Formula	Symmetry	Case	measured	Method	Remark	Result
CoAlO3	Fddd	no spin	-	r²SCAN+U	-	computed band gap E_g 3.1 eV
tetragonal BeCdSi2P4	I-4, no. 82	-	-	r²SCAN	-	density ρ 3.31 g/cm³; formation energy ΔE_cp relative to the most competing phases 47 meV atom⁻¹; cohesion energy 3.80 eV per atom
tetragonal YHfAl	P4/nmm, no. 129	-	-	r²SCAN	-	elastic stiffness constant C11 106 GPa; elastic stiffness constant C12 68.0 GPa; elastic stiffness constant C13 40.4 GPa; elastic stiffness constant C33 134 GPa; elastic stiffness constant C44 33.1 GPa; elastic stiffness constant C66 59.8 GPa
Rh3InSnSe2	R-3m	-	-	r²SCAN	without LO-TO splitting	highest phonon wavenumber at q = 0 (without LO–TO splitting) 297 cm^-1
hexagonal Y3Mg3Ir2Pd	P-62m, no. 189	-	-	r²SCAN	-	elastic stiffness constant C11 129 GPa; elastic stiffness constant C12 66.9 GPa; elastic stiffness constant C13 76.7 GPa; elastic stiffness constant C33 123 GPa; elastic stiffness constant C44 44.6 GPa
hexagonal Y3Mg3PtAu2	P-62m, no. 189	-	-	r²SCAN	-	electronic density of states N(E_F) with SO coupling 0.82 per eV per atom
BaMgMnTe3	Cmcm	at 300 K	-	r²SCAN+rVV10	-	median heat-carrier speed in the least thermally conductive direction 1.1 km s⁻¹; median lifetime of phonons carrying heat along the worst-conducting direction 6.3 ps
thenardite (anhydrous sodium sulfate)	-	(111) slab, Na-terminated, with O beneath, from the bulk band edges	-	HSE	-	CBM depth below vacuum -0.8 eV
trigonal LaMgAg2In2	P-3m1, no. 164	-	-	r²SCAN	-	imaginary dielectric function ε_2 (interband only) at 3 eV 11; imaginary dielectric function ε_2 (interband only) at 5 eV 4.9
monoclinic Cu2ZnSiSSe3	Cm, no. 8	(010) slab, 15.4 Å thick	-	TM	doubtful: it includes the strain energy of another functional's geometry	surface formation energy 0.6 J/m²
P2/c ZnWO4(110) on Pm-3m BaSnO3(110), fit 2	-	-	-	r²SCAN+rVV10	-	work of separation (WoS) 1.49 J/m²; shortest nearest-neighbour distance across the interface 1.84 Å; interface dipole Δ 1.72 eV
black elemental phosphorus	Cmce, no. 64	valence-band holes	-	r²SCAN with spin–orbit coupling	The undoped crystal's own electrons and holes change the coefficient by 10 μV/K or more up to 10¹⁹ per cm³ at 300 K, up to 10¹⁹ at 600 K and up to 10²⁰ at 900 K, and the second set's often at heavier doping and lower temperature too. Those values, of which some even have their sign reversed, hang on the gap, and on giving electrons and holes the same relaxation time. r2SCAN can close a real gap. HSE06 gives these bands a gap of 0.41 eV	Seebeck coefficient S at T = 300 K and doping concentration 1e+18 cm⁻³ 34 μV K⁻¹; Seebeck coefficient S at T = 300 K and doping concentration 1e+19 cm⁻³ 101 μV K⁻¹; Seebeck coefficient S at T = 300 K and doping concentration 1e+20 cm⁻³ 41 μV K⁻¹
tetragonal Li2TlAlSe4	I-4, no. 82	(001)-plane biaxial strain: -3%	-	r²SCAN	-	lowest Γ-point phonon frequency excluding acoustic modes (imaginary reported as negative) 57.06 cm^-1; direction-averaged optical dielectric constant 6.018; orientationally averaged refractive index in the long-wavelength limit 2.453
CaNi2P4	Fddd	(100) surface, 5.1 Å film	-	r²SCAN	-	surface formation energy 0.8 J/m²
hexagonal PbCd2Ni6Te3O18	P63/m, no. 176	-	-	r²SCAN+U	-	V_zz at the Pb nucleus 22.0 ×10²¹ V/m²; η_Q(Pb) 0.00; V_zz at the Cd nucleus -7.68 ×10²¹ V/m²; η_Q(Cd) 0.00; V_zz at the Ni nucleus -2.27 ×10²¹ V/m²; η_Q(Ni) 0.33
rhombohedral InSn2As	R3m, no. 160	-	-	r²SCAN+rVV10	-	density ρ 5.61 g/cm³; formation energy ΔE_cp relative to the most competing phases 62 meV atom⁻¹; cohesion energy 3.28 eV per atom; density of states at the Fermi energy 0.03 per eV per atom
GeSnS2Te2	P-3m1	-	-	rev-vdW-DF2	-	reflectance at 589 nm 45.83 %; RI at 589 nm 2.776; absorption index k at 589 nm 2.498; RI at 193 nm 1.417; absorption index k at 193 nm 2.033
orthorhombic Sc8Ru2Ga	Imm2, no. 44	(100) slab, Sc8Ru2Ga-terminated, with Sc8Ru2Ga beneath	-	r²SCAN	-	surface formation energy 1.4 J/m²
orthorhombic MgRh2Pt	Imma, no. 74	-	-	r²SCAN	-	spectral width of the indefinite-permittivity range 0.00 eV; mean imaginary dielectric constant ε₂ due to interband transitions at wavelengths of 800 to 2500 nm 63
orthorhombic AmICl	Pnma, no. 62	-	-	r²SCAN+rVV10	-	V_zz at the I nucleus -8.14 ×10²¹ V/m²; η_Q(I) 0.06; magnitude of C_Q(I) 135 MHz; highest NQR transition frequency for I 40.6 MHz; V_zz at the Cl nucleus 1.89 ×10²¹ V/m²; η_Q(Cl) 0.30
triclinic C7H8CuIN2O2	P-1, no. 2	-	-	r²SCAN+rVV10	-	bandgap pressure coefficient α_P -58.7 meV/GPa; computed volumetric deformation potential of the energy gap 0.88 eV; computed slope of the minimum direct gap vs. ln(V/V_0) 0.87 eV; modulus of hydrostatic compression 15.0 GPa
γ-tungstic oxide	-	(001) slab	-	r²SCAN	-	surface formation energy 0.5 J/m²
orthorhombic Ba4ZnCd	Cmmm, no. 65	-	-	PET-OMat-S (machine-learned potential)	-	lowest Γ-point phonon frequency excluding acoustic modes (imaginary reported as negative) 42.62 cm^-1
monoclinic C6H16CdN2O11	C2/c, no. 15	-	-	r²SCAN+rVV10	-	average electron effective mass 8.50 m_0
bcc vanadium metal	-	-	volume = 13.83 Å³/atom (298 K, diffraction)	GGA-PBEsol	-	volume 13 Å³/atom
Ni2AgCuAl6	P3m1	-	-	r²SCAN	-	heat of formation -0.4 eV per atom
triclinic dizinc pyrophosphate	P-1, no. 2	-	-	r²SCAN	-	elastic stiffness constant C24 -6.8 GPa; elastic stiffness constant C25 15.7 GPa; elastic stiffness constant C26 24.8 GPa; elastic stiffness constant C34 3.0 GPa; elastic stiffness constant C35 38.1 GPa; elastic stiffness constant C36 25.2 GPa
tetragonal Cs3FeBr5	I4/mcm, no. 140	-	-	r²SCAN+U+rVV10 and HSE06	-	ε(0) 6
NiSi3P2	P1	(-112) surface, ending in 2 Si over Si	-	r²SCAN	-	workfunction 4.8 eV
orthorhombic ScGa2	Cmmm, no. 65	-	-	r²SCAN	-	computed band gap E_g 0.0 eV
tetragonal Fe4CoPt3	I4/mmm, no. 139	-	-	r²SCAN	-	V_zz at the Fe nucleus 0.73 ×10²¹ V/m²; V_zz at the Co nucleus 1.41 ×10²¹ V/m²; η_Q(Co) 0.00; magnitude of C_Q(Co) 14.3 MHz; highest NQR transition frequency for Co 3.06 MHz
4H-carborundum	-	Si-on-C antisite defect paired with O replacing C	-	HSE	shallow levels aren't counted	upper limit of the stable charge-state range 2 e; lower limit of the stable charge-state range 0 e